r²SCAN gives trigonal As2Mg2Sr [P-3m1] a formation energy of -1.2 eV per atom.
r²SCAN+U gives monoclinic Gd2O9W2 [P21/c] a formation energy of -2.9 eV per atom. As measured, Gd2O9W2 (P21/c) has a formation enthalpy of -3795 kJ/mol (298 K).
r²SCAN+rVV10 predicts that ZrTa2O7 [R-3m] has a formation energy of -3.2 eV per atom.
rMS-RPBEl predicts that HfSi [Cmcm] has a formation energy of -0.8 eV per atom. When HfSi (Pnma) is measured, the formation enthalpy is -34 kcal/mol (298 K, listed as formation energy).
r²SCAN+rVV10 predicts that RbNpS2 [R-3m] has a formation energy of -1.9 eV per atom.
PET-OMat-S (machine-learned potential) predicts that orthorhombic Ge2Ta [Fddd] has a formation energy of -0.2 eV per atom.
SevenNet-0+D3(BJ) (machine-learned potential) gives orthorhombic C4H6N2S2Si [Pmmn] a formation energy of -0.2 eV per atom.
OFR2 predicts that tetragonal CuRu3V2 [P4/mmm] has a formation energy of -0.2 eV per atom.
GGA-PBEsol predicts that orthorhombic Ba4I5Sb [Immm] has a formation energy of -1.8 eV per atom.
SevenNet-0 (machine-learned potential) gives rhombohedral C4Hf5S [R-3m] a formation energy of -1.2 eV per atom.
MACE-MPA-0 (machine-learned potential) predicts that rhombohedral Ni3Si2 [R-3m] has a formation energy of -0.5 eV per atom. Experiment gives Ni3Si2 (Cmc21) a formation enthalpy of -55.5 kcal/mol (298 K).
MS2 predicts that tetragonal Br5Pb2Rb [I4/mcm] has a formation energy of -1.2 eV per atom.
SevenNet-l3i5 (machine-learned potential) predicts that trigonal ClEu2H3 [P-3m1] has a formation energy of -1.0 eV per atom.
r²SCAN gives cubic CrGaMnTa [F-43m] a formation energy of -0.1 eV per atom.
vdW-DF3-opt2 predicts that orthorhombic Cs2HgSe2 [Pbam] has a formation energy of -0.9 eV per atom.
r²SCANh predicts that 15R-SZn has a formation energy of -1.0 eV per atom. Measurements on SZn (F-43m) find a formation enthalpy of -206.1 kJ/mol, or -1.068 eV/atom.